Simulation summary

BaNbV2O8 (space group C2/m) by r²SCAN+U -> magnetisation μ$_{0M}$ 0.060 T, spin polarisation P(E$_F$) 99 %
Sr4CuFe3O12 (space group Im-3m) by r²SCAN+U -> magnetisation μ$_{0M}$ 0.54 T, spin polarisation P(E$_F$) -30 %
Ga$_2$Co$_2$LaB (space group P4/mmm, No. 123) by r2SCAN -> magnetisation μ$_{0M}$ 0.23 T, spin polarisation P(E$_F$) 51 %
Ga$_4$Ni$_2$Co (space group I4/mmm, No. 139) by r2SCAN -> magnetisation μ$_{0M}$ 0.15 T, spin polarisation P(E$_F$) -13 %
Y5Al3 (space group I4/mcm) by r2SCAN -> magnetisation μ$_{0M}$ 0.059 T, spin polarisation P(E$_F$) 10 %
Hf2CuAl3 (space group P63/mmc) by r2SCAN -> magnetisation μ$_{0M}$ 0.14 T, spin polarisation P(E$_F$) -12 %
Yb2Mn2O7 (space group Fd-3m) by r²SCAN+U -> magnetisation μ$_{0M}$ 0.79 T [measured: saturation moment per atom = 0.7909 μB (powder, 5 K, magnetization versus field)]
Sn$_4$Pd$_2$Ce (space group Cmcm, No. 63) by r2SCAN -> magnetisation μ$_{0M}$ 0.080 T, spin polarisation P(E$_F$) 4 %
Ni$_3$Cu$_3$S$_8$ (space group R-3m, No. 166) by r2SCAN -> magnetisation μ$_{0M}$ 0.083 T, spin polarisation P(E$_F$) 46 %
Th3P4-type Ce$_3$S$_4$ by r2SCAN -> magnetisation μ$_{0M}$ 0.28 T
CrPaSe4 (space group C2/c) by r2SCAN -> magnetisation μ$_{0M}$ 0.25 T
Ga$_4$Mg$_4$Ba$_3$ (space group Immm, No. 71) by r2SCAN -> magnetisation μ$_{0M}$ 0.015 T, spin polarisation P(E$_F$) 26 %
GaRb$_2$Te$_3$O$_{12}$ (space group R-3m, No. 166) by r2SCAN -> magnetisation μ$_{0M}$ 0.045 T, spin polarisation P(E$_F$) -100 %
Ga$_3$AgSc$_3$ (space group C2/m, No. 12) by r2SCAN -> magnetisation μ$_{0M}$ 0.020 T, spin polarisation P(E$_F$) 22 %
Ba2NpO2(PO4)2 (space group C2/m) by r2SCAN -> magnetisation μ$_{0M}$ 0.050 T
AuCuO$_2$ (space group P6$_3$/mmc, No. 194) by r2SCAN -> magnetisation μ$_{0M}$ 0.42 T, spin polarisation P(E$_F$) 6 %
NpLaF$_6$ (space group Imm2, No. 44) by r2SCAN -> magnetisation μ$_{0M}$ 0.43 T
PtK$_2$FrO$_2$ (space group Pnnm, No. 58) by r2SCAN -> magnetisation μ$_{0M}$ 0.077 T
KCr(C$_2$O$_4$)$_2$·2H$_2$O (space group C2/m, No. 12) by r²SCAN+U -> magnetisation μ$_{0M}$ 0.15 T
Cr$_3$GaMn$_2$O$_8$ (space group R-3m, No. 166) by r²SCAN+U -> magnetisation μ$_{0M}$ 0.077 T
Ga$_2$ZnV (space group I-4m2, No. 119) by r2SCAN -> magnetisation μ$_{0M}$ 0.20 T, spin polarisation P(E$_F$) -95 %
AuMo$_4$V$_5$ (space group P4/mmm, No. 123) by r2SCAN -> magnetisation μ$_{0M}$ 0.16 T, spin polarisation P(E$_F$) 21 %
D019 Co$_3$Cr by r2SCAN -> magnetisation μ$_{0M}$ 0.34 T, spin polarisation P(E$_F$) -61 %
Rh$_4$Fe$_3$Mg (space group R-3m, No. 166) by r2SCAN -> magnetisation μ$_{0M}$ 1.46 T, spin polarisation P(E$_F$) -46 %
Pt$_3$Co$_3$Fe$_2$ (space group Pmmm, No. 47) by r2SCAN -> magnetisation μ$_{0M}$ 1.47 T, spin polarisation P(E$_F$) -49 %
Fe$_7$Si$_2$O$_{12}$ (space group C2/c, No. 15) by r²SCAN+U -> magnetisation μ$_{0M}$ 1.08 T
Mn$_6$NbHf$_5$ (space group Immm, No. 71) by r2SCAN -> magnetisation μ$_{0M}$ 0.82 T, spin polarisation P(E$_F$) -24 %
CuMn$_2$P$_2$O$_8$ (space group P-1, No. 2) by r²SCAN+U -> magnetisation μ$_{0M}$ 0.68 T
PtPd$_5$ (space group C2/m, No. 12) by r2SCAN -> magnetisation μ$_{0M}$ 0.31 T, spin polarisation P(E$_F$) -53 %
RuSc$_6$As$_2$ (space group P-62m, No. 189) by r2SCAN -> magnetisation μ$_{0M}$ 0.054 T, spin polarisation P(E$_F$) 44 %
CrRb$_2$Se$_3$ (space group Cmcm, No. 63) by r²SCAN+rVV10 -> magnetisation μ$_{0M}$ 0.13 T, spin polarisation P(E$_F$) 100 %
ScCu$_6$O$_8$I (space group Fm-3m, No. 225) by r2SCAN -> magnetisation μ$_{0M}$ 0.25 T, spin polarisation P(E$_F$) 100 %